DFT results

Task: estimate the r²SCAN+rVV10 result for Sc3In3ZrSe8 [R-3m].
Answer: atomic volume 26.1 A^3/atom

Q: What does PBEsol give for Al2VAsO8 [F-43m]?
A: The atomic volume is 10.7 A^3/atom.

Task: estimate the r2SCAN result for wurtz-stannite Li2CdSnS4.
Answer: atomic volume 22.8 A^3/atom
As measured, Li2CdSnS4 (Pmn21) has a volume of 22.48 Å³/atom (296 K, diffraction).

Task: estimate the PBEsol result for SrHfO3 [P63/mmc].
Answer: atomic volume 14.3 A^3/atom

Task: estimate the r2SCAN result for Cr2Rh2N [P4/mmm].
Answer: atomic volume 12.2 A^3/atom

Q: What does r²SCAN+rVV10 give for MnAu4 [I4/m]?
A: The atomic volume is 16.7 A^3/atom.

Task: estimate the r²SCAN+rVV10 result for Ba3GeTe5 [Pnma].
Answer: atomic volume 37.6 A^3/atom

Q: What does r²SCAN+rVV10 give for Sn2SiTe6 [Cm]?
A: The atomic volume is 34.6 A^3/atom.

Q: What does r2SCAN give for Zr4Ti2BSb2 [Amm2] (+1% biaxial strain in the (100) plane)?
A: The atomic volume is 19.5 A^3/atom.

Q: What does r²SCAN+rVV10 give for CsCrUS4 [P-1]?
A: The atomic volume is 27.2 A^3/atom.

Q: What does r2SCAN give for Cs2P2S6 [Immm]?
A: The atomic volume is 31.6 A^3/atom.

Q: What does r2SCAN give for NdCuSb2 [P4/nmm]?
A: The atomic volume is 24.1 A^3/atom.
In the lab, it shows a volume of 23.15 Å³/atom (diffraction).

Q: What does r2SCAN give for Ca4LaAg5 [P4/mmm]?
A: The atomic volume is 25.6 A^3/atom.

Q: What does HSE06 give for Cs3Ag2I [P4/mmm]?
A: The atomic volume is 49.0 A^3/atom.

Task: estimate the r2SCAN result for tantalum metal [Fd-3m].
Answer: atomic volume 18.6 A^3/atom
In the lab, Ta (P-421m) shows a volume of 18.34 Å³/atom (diffraction).

Q: What does r2SCAN give for Pt2Ni9Ge [I4/mmm] (I4/mmm order with 67% unlike pairs)?
A: The atomic volume is 11.7 A^3/atom.

Q: What does r2SCAN give for Nb2Ag [Fmmm]?
A: The atomic volume is 17.6 A^3/atom.

Q: What does r2SCAN give for EuTiO3 [Pm-3m]?
A: The atomic volume is 11.9 A^3/atom.
In the lab, it shows a volume of 11.91 Å³/atom (diffraction).

Q: What does HSE06+D3 give for thallous sulfide [P-3m1]?
A: The atomic volume is 28.9 A^3/atom.
In experiments on it, the volume is 28.71 Å³/atom (diffraction).

Q: What does r2SCAN give for ordered Ba0.0625Sr0.0625Ca0.875 [Amm2]?
A: The atomic volume is 45.3 A^3/atom.

Task: estimate the r²SCAN+D4 result for Zr2Mo [P-3m1].
Answer: atomic volume 19.8 A^3/atom

Task: estimate the optB86b-vdW result for Sc2SnSb [R-3m].
Answer: atomic volume 24.9 A^3/atom

Task: estimate the r²SCAN+rVV10 result for RbMg(NH)(NH2) [Pnma].
Answer: atomic volume 12.3 A^3/atom

Q: What does rVV10 give for Bi3SbTe4Br4 [Cm]?
A: The atomic volume is 36.2 A^3/atom.